| Compound | Symmetry | Case | Theory | Remark | Result | measured |
|---|---|---|---|---|---|---|
| BaSrCa2O2Te2 | P3m1 | +3.6% biaxial strain in the (0001) plane, other dimensions held | PBEsol | - | wavenumber of the lowest-lying optical phonon at the Brillouin zone centre (negative if imaginary) 35.66 cm-1; mean electronic dielectric constant ε$_{∞}$ 4.649; long-wavelength index of refraction (isotropic average) 2.156; birefringence n$_{∥}$ − n$_{⊥}$ relative to the optic axis -0.031 | - |
| Pt$_{3}$Co | C2/m | +2.4% equibiaxial strain in (001) | r²SCAN | - | wavenumber of the lowest-lying optical phonon at the Brillouin zone centre (negative if imaginary) 80.10 cm-1 | - |
| TaScO$_{4}$ | C2/c | -3.6% (001) biaxial strain, out-of-plane dimension fixed | PBEsol | - | wavenumber of the lowest-lying optical phonon at the Brillouin zone centre (negative if imaginary) -43.46 cm-1 | - |
| SnAuAs | R3m | - | r²SCAN | - | wavenumber of the lowest-lying optical phonon at the Brillouin zone centre (negative if imaginary) 57.67 cm-1 | - |
| AuRh | I4$_{1}$/amd | same cell size and shape as RhPt | HISS | - | wavenumber of the lowest-lying optical phonon at the Brillouin zone centre (negative if imaginary) 160.8 cm-1 | - |
| Cu2HgZrSe2Te2 | Fmm2 | +2% biaxial strain in the (100) plane, other dimensions held | PET-OMat-S (machine-learned potential) | - | wavenumber of the lowest-lying optical phonon at the Brillouin zone centre (negative if imaginary) 28.20 cm-1 | - |
| LiSO$_{3}$F | C2/m | +1.5% (001) biaxial strain, out-of-plane dimension fixed | CHGNet 0.3.0+D3(BJ) (machine-learned potential) | - | wavenumber of the lowest-lying optical phonon at the Brillouin zone centre (negative if imaginary) 85.51 cm-1 | - |
| C15 Cr$_{2}$Ta | - | +2.25% (111) biaxial strain, out-of-plane dimension fixed | PBEsol | - | wavenumber of the lowest-lying optical phonon at the Brillouin zone centre (negative if imaginary) 140.3 cm-1 | - |
| Sr3Sc2Cu2O5Se2 | I4/mmm | - | MACE-MPA-0+D3(BJ) (machine-learned potential) | - | wavenumber of the lowest-lying optical phonon at the Brillouin zone centre (negative if imaginary) -47.50 cm-1 | - |
| Cd$_{5}$MgS$_{2}$Te$_{4}$ | P3m1 | at 1.5 GPa | r²SCAN | - | wavenumber of the lowest-lying optical phonon at the Brillouin zone centre (negative if imaginary) 18.23 cm-1 | - |
| Bi$_{3}$AgO$_{6}$ | P2/m | same cell size and shape as CuBi$_{3}$O$_{6}$ | MACE-MPA-0 (machine-learned potential) | - | wavenumber of the lowest-lying optical phonon at the Brillouin zone centre (negative if imaginary) 57.24 cm-1 | - |
| Zn3MoO6 | R3 | -1% biaxial strain in the (0001) plane | r²SCAN | - | wavenumber of the lowest-lying optical phonon at the Brillouin zone centre (negative if imaginary) 65.64 cm-1; mean electronic dielectric constant ε$_{∞}$ 5.632; long-wavelength index of refraction (isotropic average) 2.373; birefringence n$_{∥}$ − n$_{⊥}$ relative to the optic axis -0.078 | - |
| Zn$_{2}$BeMgS$_{4}$ | R3m | - | HSE06 | - | wavenumber of the lowest-lying optical phonon at the Brillouin zone centre (negative if imaginary) 58.86 cm-1 | - |
| GaCaSr$_{2}$N$_{3}$ | P4/mmm | - | LDA | - | wavenumber of the lowest-lying optical phonon at the Brillouin zone centre (negative if imaginary) 76.37 cm-1 | - |
| Cu2NiSiO4 | P2/m | -1.6% uniaxial strain along [001] | MACE-MPA-0 (machine-learned potential) | - | wavenumber of the lowest-lying optical phonon at the Brillouin zone centre (negative if imaginary) 101.2 cm-1 | - |
| HgZn3SeTe3 | Pmm2 | +2.25% shear strain between [100] and [010] | SevenNet-l3i5 (machine-learned potential) | - | wavenumber of the lowest-lying optical phonon at the Brillouin zone centre (negative if imaginary) 26.53 cm-1 | - |
| Co$_{2}$Sc$_{2}$Ge$_{3}$ | Cmcm | - | PET-OMat-S (machine-learned potential) | - | wavenumber of the lowest-lying optical phonon at the Brillouin zone centre (negative if imaginary) 79.10 cm-1 | - |
| Ni$_{2}$Cu$_{3}$ | C2/m | - | HSE06 | - | wavenumber of the lowest-lying optical phonon at the Brillouin zone centre (negative if imaginary) 80.45 cm-1 | - |
| NSe$_{2}$ | Im$\bar{3}$ | - | PET-OMat-S+D3(BJ) (machine-learned potential) | - | wavenumber of the lowest-lying optical phonon at the Brillouin zone centre (negative if imaginary) -35.06 cm-1 | - |
| Sc$_{2}$Sn$_{2}$S$_{5}$ | P$\bar{3}$m1 | - | r²SCAN+rVV10 | - | wavenumber of the lowest-lying optical phonon at the Brillouin zone centre (negative if imaginary) 45.69 cm-1 | - |
| La2NiCuC | P4/mmm | - | PET-OMat-S (machine-learned potential) | - | wavenumber of the lowest-lying optical phonon at the Brillouin zone centre (negative if imaginary) 56.07 cm-1 | - |
| SnHgK$_{2}$Se$_{4}$ | I$\bar{4}$2m | -1.5% equibiaxial strain in (001) | r²SCAN | - | wavenumber of the lowest-lying optical phonon at the Brillouin zone centre (negative if imaginary) 36.87 cm-1 | - |
| defect chalcopyrite CdIn2Te4 | I-4 | - | r²SCAN | - | wavenumber of the lowest-lying optical phonon at the Brillouin zone centre (negative if imaginary) 46.74 cm-1; κ$_{l}$,avg (300 K) 2.778 W/m·K; lattice thermal conductivity perpendicular to the c axis at 300 K 2.564 W/m·K; lattice thermal conductivity parallel to c (300 K) 3.204 W/m·K; average lattice thermal conductivity of the isotopically pure crystal at 300 K 2.809 W/m·K | thermal conductivity = 1.2 W/(m K) (300 K) |
| CsBiSTe | R3m | - | LDA | - | wavenumber of the lowest-lying optical phonon at the Brillouin zone centre (negative if imaginary) 48.76 cm-1 | - |
| ordered Sc$_{0.8}$Al$_{0.2}$N | Immm | - | PBEsol | doubtful | wavenumber of the lowest-lying optical phonon at the Brillouin zone centre (negative if imaginary) 90.75 cm-1 | - |
| SnGeSi$_{2}$O$_{8}$ | Cmm2 | - | HSE06 | - | wavenumber of the lowest-lying optical phonon at the Brillouin zone centre (negative if imaginary) 182.0 cm-1 | - |
| ordered Ta$_{0.5}$Nb$_{0.5}$C | P$\bar{6}$m2 | - | r²SCAN | - | wavenumber of the lowest-lying optical phonon at the Brillouin zone centre (negative if imaginary) 204.2 cm-1 | - |
| Sr2CdSb2 | Cmc21 | -0.5% uniaxial strain along [001] | PBEsol | - | wavenumber of the lowest-lying optical phonon at the Brillouin zone centre (negative if imaginary) 51.00 cm-1 | - |
| ZnHfSc$_{2}$ | P4/mmm | - | rev-vdW-DF2 | - | wavenumber of the lowest-lying optical phonon at the Brillouin zone centre (negative if imaginary) 106.7 cm-1 | - |
| TaWCu2 | Pm | - | HSE06 | - | wavenumber of the lowest-lying optical phonon at the Brillouin zone centre (negative if imaginary) 68.71 cm-1 | - |
| CaAg$_{2}$Cl$_{4}$ | C2/m | - | r²SCAN+D3(BJ) | - | wavenumber of the lowest-lying optical phonon at the Brillouin zone centre (negative if imaginary) 30.97 cm-1; mean electronic dielectric constant ε$_{∞}$ 3.317; long-wavelength index of refraction (isotropic average) 1.821 | - |
| CdSnSSe | R-3m | - | PET-MAD-S 1.6 (machine-learned potential) | - | wavenumber of the lowest-lying optical phonon at the Brillouin zone centre (negative if imaginary) 39.82 cm-1 | - |